Y3Te2Se in No. 139; r2SCAN+rVV10; volume: 27.3 Å³ per atom
C14H13BrF4N2O in No. 2; r2SCAN+rVV10; volume: 10.0 Å³ per atom
SrCaIrGaO6 in No. 8, ε_[001] = -2%, uniaxial; r2SCAN meta-GGA; volume: 11.7 Å³ per atom
Cr5B3 in No. 140; rVV10; volume: 9.3 Å³ per atom [lab value: volume 9.91 Å³/atom (diffraction)]
MgIrSi in No. 62; r2SCAN meta-GGA; volume: 15.4 Å³ per atom
Mg8Cu2AlZn in No. 89; GGA-PBEsol; volume: 18.8 Å³ per atom
α-bismuth tantalate; rev-vdW-DF2; volume: 14.0 Å³ per atom [lab value: volume 13.72 Å³/atom (diffraction)]
Pd4Pt3Au in C2/m; r2SCAN meta-GGA; volume: 15.4 Å³ per atom
LaSc2NC2 in No. 164; r2SCAN meta-GGA; volume: 14.5 Å³ per atom
HfNb2Al2 in No. 127; r2SCAN meta-GGA; volume: 17.8 Å³ per atom
ScPuO4 in R-3m; r2SCAN meta-GGA; volume: 11.6 Å³ per atom
Co2NbSi2 in No. 139, biaxially strained by +2.4% in the (100) plane; HSE06 hybrid DFT; volume: 12.7 Å³ per atom
SnSi4Ge2C in No. 8, biaxially strained by -3% in the (001) plane; GFN1-xTB (tight binding); volume: 19.5 Å³ per atom
tetragonal CHN in I4mm; r2SCAN+D3(BJ) (remark: doubtful: two programs disagree under rVV10); volume: 12.8 Å³ per atom
LaScNi2Sn2 in No. 164, at 2 gigapascals; HSE06 hybrid DFT; volume: 20.4 Å³ per atom
YHF2 in No. 62; r2SCAN meta-GGA; volume: 11.8 Å³ per atom
ordered GaTe0.5Se0.5 in No. 164, at 2 gigapascals; PET-OMAD-S+D3(BJ) (machine-learned potential); volume: 24.2 Å³ per atom
RuAl3 in No. 139; r2SCAN meta-GGA; volume: 14.2 Å³ per atom
C18H16O4S2 in No. 14, at 2 gigapascals; r2SCAN+D3(BJ) (remark: doubtful: the cell isn't fully relaxed); volume: 8.8 Å³ per atom [lab value: C18H16O4S2 (P21/c) at ambient pressure: volume 10.39 Å³/atom (293 K, diffraction)]
LaYPtRh in No. 38; HSEsol; volume: 22.2 Å³ per atom
Nb5O6 in P4/mmm; r2SCAN meta-GGA; volume: 13.1 Å³ per atom
BaZnIn2Sn in No. 44; r2SCAN meta-GGA; volume: 27.8 Å³ per atom
LiTaI6 in No. 148; r2SCAN+rVV10; volume: 34.9 Å³ per atom
SrLaMg4 in F-43m; r2SCAN meta-GGA; volume: 29.7 Å³ per atom